First-principles data

Calculations on francium rubidium copper oxide (Fr2Rb2CuO2) (No. 12) with r2SCAN+rVV10 yield an energy above hull of 5 meV/atom, a states at Fermi level of 0.20 per eV per atom, an unenhanced Sommerfeld coefficient of 3.29 mJ/(mol K²), a density of 4.37 g/cm³ and a formation energy with spin-orbit coupling of -0.999 eV/atom.

With PBEsol+DMFT, we obtain for Ta5Ni intermetallic (No. 12) an electronic heat capacity coefficient γ of 13.644 mJ/(mol K²).

Calculations on barium calcium bismuth oxide (Ba2CaBiO5) (No. 36) with DFT-r2SCAN yield an energy above hull of 113 meV/atom, a cohesive energy of 4.86 eV/atom, a states at Fermi level of 0.10 per eV per atom, an unenhanced Sommerfeld coefficient of 2.16 mJ/(mol K²), a density of 6.38 g/cm³ and a formation energy with spin-orbit coupling of -2.295 eV/atom.

Calculations on sodium peroxide (Na2O2) (No. 189) with r2SCAN, harmonic yield a ratio of the lowest phonon gap's upper edge to its lower (1 if there is no gap) by r2SCAN of 1.85, a zero-point energy by r2SCAN of 54.0 meV per atom and a vibrational entropy at 298 K by r2SCAN of 89.2 J/(mol K). Experiment gives it a standard entropy of 95 J/(mol K) (298.15 K, evaluated compilation).

Calculations on Na2UO4 (Pbam) with DFT-r2SCAN yield an isochoric heat capacity (50 K) of 25.9 J/(mol K), an isochoric heat capacity (100 K) of 70.0 J/(mol K), an isochoric heat capacity (200 K) of 121.8 J/(mol K), an isochoric heat capacity (298 K) of 144.2 J/(mol K), an isochoric heat capacity (600 K) of 165.2 J/(mol K) and an isochoric heat capacity (1000 K) of 170.8 J/(mol K). Experimentally, it has a heat capacity of 146.7 J/(mol K) (298.15 K, low-temperature calorimetry).

Calculations on a (110) slab of ZrRuFeSn intermetallic (No. 216) (11.1 Å thick film) with PBEsol+DMFT yield an electronic heat capacity coefficient γ of 21.776 mJ/(mol K²).

Calculations on Pd9AuIn2 (P4/mmm) with DFT-r2SCAN yield an energy above hull of 21 meV/atom, a cohesive energy of 4.10 eV/atom, a states at Fermi level of 0.75 per eV per atom, an unenhanced Sommerfeld coefficient of 21.2 mJ/(mol K²), a density of 12.12 g/cm³ and a formation energy with spin-orbit coupling of -0.344 eV/atom.

With PBEsol+DMFT, we obtain for CaNi2AlGa intermetallic (No. 119) an electronic heat capacity coefficient γ of 7.760 mJ/(mol K²).

With DFT-r2SCAN, we obtain for Ti12Al3Sn intermetallic (No. 47) an energy above hull of 55 meV/atom, a cohesive energy of 4.64 eV/atom, a states at Fermi level of 1.08 per eV per atom, an unenhanced Sommerfeld coefficient of 40.6 mJ/(mol K²), a density of 4.62 g/cm³ and a formation energy with spin-orbit coupling of -0.253 eV/atom.

With r2SCAN, harmonic, we obtain for β-NaFeO2-type zinc germanium nitride (ZnGeN2) (element: N) a ratio of the lowest phonon gap's upper edge to its lower (1 if there is no gap) by r2SCAN of 1.34, a zero-point energy by r2SCAN of 77.2 meV per atom, a vibrational entropy at 298 K by r2SCAN of 67.6 J/(mol K), a mean frequency of N's vibrations by r2SCAN of 595 cm⁻¹, a mean force constant of N by r2SCAN of 313 N/m and a root-mean-square displacement of N along one axis at 0 K by r2SCAN of 0.0489 Å.

With r2SCAN+rVV10, we obtain for La6P5Te (C2/m) an energy above hull of 4 meV/atom, a cohesive energy of 5.66 eV/atom, a states at Fermi level of 0.21 per eV per atom, an unenhanced Sommerfeld coefficient of 5.9 mJ/(mol K²), a density of 5.40 g/cm³ and a formation energy with spin-orbit coupling of -1.857 eV/atom.

Calculations on Cu2ZnSnTe3Se (Cm) with r2SCAN+rVV10 yield an energy above hull of 42 meV/atom, a cohesive energy of 3.24 eV/atom, a states at Fermi level of 0.02 per eV per atom, an unenhanced Sommerfeld coefficient of 0.40 mJ/(mol K²), a density of 5.99 g/cm³ and a formation energy with spin-orbit coupling of -0.286 eV/atom.

Calculations on CeNiSiH2 (No. 194) with DFT-r2SCAN yield an energy above hull of 7 meV/atom, a cohesive energy of 4.27 eV/atom, a states at Fermi level of 0.44 per eV per atom, an unenhanced Sommerfeld coefficient of 5.20 mJ/(mol K²) and a density of 6.54 g/cm³.

Calculations on silver iodide (AgI) (No. 186) with r2SCAN+rVV10 yield an isochoric heat capacity (50 K) of 33.6 J/(mol K), an isochoric heat capacity (100 K) of 44.4 J/(mol K), an isochoric heat capacity (200 K) of 48.4 J/(mol K), an isochoric heat capacity (298 K) of 49.2 J/(mol K), an isochoric heat capacity (600 K) of 49.8 J/(mol K) and an isochoric heat capacity (1000 K) of 49.8 J/(mol K). In the lab, AgI (phase not stated) shows a heat capacity of 56.8 J/(mol K) (single crystal, 298 K).

With r2SCAN+rVV10, harmonic, at constant volume, we obtain for magnesium selenide (MgSe2) (No. 58) a harmonic heat capacity at 298 K by r2SCAN of 69.9 J/(mol K).

With DFT-r2SCAN, we obtain for zirconium nickel silicide (ZrNi2Si2) (No. 139) an energy above hull of 0.0 meV/atom, a cohesive energy of 5.71 eV/atom, a states at Fermi level of 0.51 per eV per atom, an unenhanced Sommerfeld coefficient of 6.00 mJ/(mol K²) and a density of 6.48 g/cm³.